DFT results

Y$_2$ScInN$_4$ in R3m by r²SCAN -> average volume per atom 13.3 Å³ per atom
ZrB in R-3m by r²SCAN -> average volume per atom 13.9 Å³ per atom
YB$_{12}$ in Fm-3m by r²SCAN+D3(BJ) -> average volume per atom 8.0 Å³ per atom [expt.: volume = 8.11 Å³/atom (diffraction)]
ThCr2Si2-type BaPd2As2 in I4/mmm by r²SCAN -> average volume per atom 21.3 Å³ per atom
Ti$_5$AgZn$_4$ in P4/mmm by r²SCAN -> average volume per atom 15.7 Å³ per atom
Na2AgSnCl8 in P-1 by r²SCAN+rVV10 -> average volume per atom 25.0 Å³ per atom
Mg4MnTe4S in I-4 by r²SCAN+rVV10 -> average volume per atom 30.5 Å³ per atom
TaNi$_5$ in F-43m by LDA -> average volume per atom 11.1 Å³ per atom
TlBi5S8 in Cm by r²SCAN+rVV10 -> average volume per atom 28.9 Å³ per atom
Ga$_3$AlNSb$_2$As in Pm by HISS -> average volume per atom 21.4 Å³ per atom
KLa$_2$NbO$_6$ in C2/m by r²SCAN+D3(BJ) -> average volume per atom 15.6 Å³ per atom
La$_3$Co$_2$O$_7$ in Cmcm by PBE+U -> average volume per atom 13.1 Å³ per atom
MnCoGa$_2$ in I4/mmm by r²SCAN -> average volume per atom 13.1 Å³ per atom [expt.: MnCoGa2 (Fm-3m): volume = 12.47 Å³/atom (diffraction)]
wurtzite CdS by PET-OMat-S (machine-learned potential) -> average volume per atom 26.2 Å³ per atom [expt.: volume = 25.12 Å³/atom (diffraction)]
Sc2Ge2S7 in C2/m by PBEsol -> average volume per atom 22.6 Å³ per atom
RbCdInI$_4$ in P2$_1$/m by r²SCAN+rVV10 -> average volume per atom 42.0 Å³ per atom